Computed values

## Ca₂AlO₄ (space group I4/mmm, tetragonal), Si dopant on an Al site (Si_{Al}), 1 in 5
SevenNet-l3i5 (machine-learned potential) results
substitution energy: -1.37 eV

## Li₂MgGeTe₄ (space group I4̄, tetragonal)
derived from AMSET without the carriers' screening of phonons (r2SCAN's bands fitted to HSE06's, with spin-orbit coupling), and from the phonons' Boltzmann equation (r2SCAN+rVV10) results
peak figure of merit with holes at 600 K for the lattice scaled from 300 K: 0.35

## FeC6Ge2N6 (space group P-3), at 1 GPa
HSE06+BSE results
remark: doubtful: the cells may differ in a second way, such as a distortion that only some of them made, so their differences needn't come from the stated change
energy of the lowest bright exciton: 4.305 eV
refractive index at 589 nm with excitons: 2.193

## AuSn (space group Fm-3m)
DFT-r2SCAN results
volume: 23.1 Å³/atom
measured: AuSn (P63/mmc): volume = 22.35 Å³/atom (diffraction)

## Na₂PtSe₂ (space group Cmc2₁, orthorhombic)
DFT-r2SCAN results
remark: signs depend on the cell's orientation
electrons' part of the Pockels coefficient (r51): -3.02 pm/V
electrons' part of the Pockels coefficient (r33): -1.80 pm/V
electrons' part of the Pockels coefficient (r13): -1.79 pm/V
electrons' part of the Pockels coefficient (r23): 0.20 pm/V
electrons' part of the Pockels coefficient (r42): 0.17 pm/V

## Cs₂CdNiF₆ (space group Fm3̄m, cubic)
DFT-HSE06 results
calculated least direct gap: 5.63 eV

## NbAuB (space group Cmcm)
DFT-r2SCAN results
mean Bader basin volume (Nb): 12.5 Å³
mean Bader basin volume (Au): 19.2 Å³
mean Bader basin volume (B): 8.7 Å³

## C₈H₅F (space group P2₁/c, monoclinic)
r2SCAN+rVV10 results
nearest neighbours (C–H): 1.07 Å
nearest neighbours (C–C): 1.21 Å
nearest neighbours (C–F): 1.35 Å

## Sc₂Pd₂Ge₃ (space group Cmcm, orthorhombic)
DFT-r2SCAN results
energy of formation: -0.77 eV/atom

## Na2In2GeSe6 (space group Cc), Al substituting for Ge, 1 in 4
DFT-PBEsol results
lattice constant a: 12.62 Å
lattice constant b: 8.307 Å
lattice constant c: 12.72 Å
mean distance from the doped site to its 4 nearest neighbours: 2.386 Å
change in volume per atom: -1.100 %

## Mg₁₁Ni₄In₉ (space group Cmmm, orthorhombic)
DFT-r2SCAN results
mean Bader basin volume (Mg): 7.2 Å³
mean Bader basin volume (Ni): 25.5 Å³
mean Bader basin volume (In): 33.2 Å³

## BaIn2TeSe3 (space group C2)
rev-vdW-DF2 results
remark: doubtful: it includes the strain energy of another functional's geometry
energy of formation: -0.92 eV/atom

## SnGe₅C₂ (space group R3m, rhombohedral), -1.5% biaxial strain in the (0001) plane
DFT-HSE06 results
calculated band gap: 0.00 eV

## Sc3Te2Se (space group P-3m1)
vdW-DF3-opt2 results
lowest optical phonon at the zone centre (negative if imaginary): 97.63 cm⁻¹

## Sc5Al3C4 (space group P4/mbm)
DFT-r2SCAN results
states at the Fermi level: 0.28 per eV per atom

## Zn₀.₇₆In₀.₁₆Sn₀.₀₈O₁.₁₆ glass
r2SCAN+rVV10 results
remark: a learned potential made the glass
density: 5.964 g/cm³
Young's modulus: 100.615 GPa
mean coordination of the cations: 4.513
mean bond length: 2.026 Å
formation energy: -1.611 eV/atom